First-principles data

We ran r²SCAN on rhodium silicide [P2_1/c] and found that its average on-site force constant of Rh is 232 N/m and its average on-site force constant of Si is 174 N/m. When zirconium monogermanide [Pnma] is calculated with r²SCAN, the Vzz at the Zr nucleus is -1.65 ×10²¹ V/m², the asymmetry parameter η of the Zr EFG tensor is 0.62, the Zr quadrupolar coupling magnitude is 7.01 MHz, the highest ν_NQR(Zr) is 1.97 MHz, the Vzz at the Ge nucleus is -6.86 ×10²¹ V/m² and the asymmetry parameter η of the Ge EFG tensor is 0.60. When 1T-Li2NiO2 (ferromagnetic alignment) is calculated with GGA-PBEsol, the magnetic moment per atom is 0.40 μB per atom. We ran r²SCAN on tetragonal TiSnO3 and found that its effective mass of holes in the a–b plane is 0.44 m₀ and its m*h,∥c is 1.2 m₀. When γ-molybdenum monocarbide [P-6m2] is calculated with HLE17, the D(E) averaged from about 0.2 eV below to about 0.2 eV above EF is 0.238 states/eV per atom and the average electron speed at the Fermi level is 5.505 10⁵ m/s. When BaSrLaWO6 [P222] is calculated with r2SCAN+U, the distance to the convex hull is 88 meV atom⁻¹ and the volumetric mass density is 6.85 g/cm³. We ran r²SCAN on Mg3Nb6O11 [P-3m1] and found that its mean polar LO phonon energy is 76 meV. When arsenic selenide [C2/m] (-1.5% axial strain in the [010] direction) is calculated with PBE0, the calculated E_gap is 1.64 eV. In the lab, unstrained As2Se3 (amorphous) shows an optical gap of 1.76 eV (300 K, liquid quenched). We ran r2SCAN's bands with HSE06's correction to the gap (with spin-orbit coupling) on La3Au3Sb4 [I-43d] (temperature: 900, carriers: holes, doping: 19) and found that its calculated E_gap with SO coupling is 0.79 eV. In experiments on La3Au3Sb4 (I-43d), the band gap is 0.15 eV (polycrystal, optical reflectivity). When valence-band holes in GeF3 [Fm-3m] is calculated with HSE06 + spin-orbit coupling, the 900 K Seebeck coefficient when doped to 1e+18 carriers per cubic centimeter is 786 μV K⁻¹, the 900 K Seebeck coefficient when doped to 1e+19 carriers per cubic centimeter is 588 μV K⁻¹, the 900 K Seebeck coefficient when doped to 1e+20 carriers per cubic centimeter is 389 μV K⁻¹ and the 900 K Seebeck coefficient when doped to 1e+21 carriers per cubic centimeter is 188 μV K⁻¹. When vanadium dioxyfluoride [Pnma] (600 K) is calculated with r2SCAN+rVV10, the phonon thermal conductivity is 2.5 W m-1 K-1, the lattice thermal conductivity κ_pure of isotopically pure material is 2.5 W m-1 K-1, the phonon thermal conductivity κph in grains of size 100 nm is 2.4 W m-1 K-1, the phonon thermal diffusivity is 0.79 mm²/s, the volumetric heat capacity at constant volume is 3.18 MJ/(m³ K) and the heat-capacity-weighted anharmonic phonon linewidth as a percentage of frequency is 5.8. When a-ZrO2-HfO2-La2O3-SiO2 (molar ratio 59.9:24.6:7:8.6) is calculated with r2SCAN+rVV10 (remark: a learned potential made the glass), the phonon heat capacity Cv(500 K) in the harmonic approximation is 0.455 J/g·K and the phonon heat capacity Cv(600 K) in the harmonic approximation is 0.470 J/g·K. We ran r²SCAN on the (211) surface of Th6In2O [Fm-3m] and found that its work function is 3.17 eV. When C32H16Cl2N8Sn [P-1] is calculated with r2SCAN+rVV10, the effective mass of electrons at an angle of 19° to the crystallographic b axis is 1.2 m₀, the electron effective mass me* at 19° from the (001) normal is 2.5 m₀ and the CB effective mass me* at 8° from the a* direction is 20 m₀. We ran r2SCAN+rVV10 on the Nb(110) [Im-3m]/Lu2O3(110) [Ia-3] interface (remark: this method failed a lab check: work of separation) and found that its ideal work of separation is 1.71 J/m2. We ran r²SCAN on CuAuSn [I4/mmm] and found that its V/N is 18.1 Å³ per atom. When ZrSnSe2S2 [Pmn2_1] is calculated with r2SCAN+rVV10, the V/N is 25.0 Å³ per atom. When Tm2Fe17C3 [R-3m] is calculated with r²SCAN, the ħω_p is 2.16 eV, the Fermi velocity vF (rms) is 2.01 ×10⁵ m/s, the ρ0 × λ is 24.3 ×10⁻¹⁶ Ω m², the ħω_p,min is 2.07 eV, the largest principal plasma frequency is 2.33 eV and the figure of merit ρλ along the optimal transport axis is 22.4 ×10⁻¹⁶ Ω m². We ran r²SCAN on Sc2MgIr5B2 [P4/mbm] and found that its density of states at the Fermi level is 0.31 per eV per atom. When Al on the In site in In2AlN3 [Cmc2_1] (in equilibrium with the competing phases the host would decompose into) is calculated with r2SCAN with HSE06 band edges, the midgap formation energy is 0.38 eV. We ran HSE on the Mg-Mg pair (Mg(Zr)–Mg(Zr)) in baddeleyite (zirconium dioxide) and found that its E_bind (energy released on pairing) for Mg(Zr)[-2] + Mg(Zr)[0] -> (Mg(Zr)-Mg(Zr))[-2] is 0.58 eV and its E_bind (energy released on pairing) for Mg(Zr)[-2] + Mg(Zr)[-2] -> (Mg(Zr)-Mg(Zr))[-4] is -0.60 eV. We ran r2SCAN+rVV10 with HSE06 band edges on a Ga vacancy in Sr2GaAlSe5 [Cmc2_1] (remark: further charges may be stable) and found that its number of unpaired electrons (q = +3) is 0.00, its number of unpaired electrons (q = +1) is 0.00, its number of unpaired electrons (q = -1) is 0.00, its number of unpaired electrons (q = -2) is 1 and its number of unpaired electrons (q = -3) is 0.00. We ran r2SCAN+U on Ba3FeIr2O9 [P63/mmc] and found that its u_rms of Ba along c at 298 K is 0.088 Å, its u_rms of Ba perpendicular to c at 298 K is 0.080 Å, its u_rms of Fe along c at 298 K is 0.069 Å, its u_rms of Fe perpendicular to c at 298 K is 0.069 Å, its u_rms of Ir along c at 298 K is 0.056 Å and its u_rms of Ir perpendicular to c at 298 K is 0.057 Å. When Sr2ZnAsN [P2_1/m] (300 K) is calculated with r²SCAN, the size of cubic forces relative to harmonic forces in per cent for classical thermal motion is 19, the percent of heat-carrying phonon scattering due to four-phonon processes is 8 and the percentage contribution of tunneling to thermal conductivity is 3.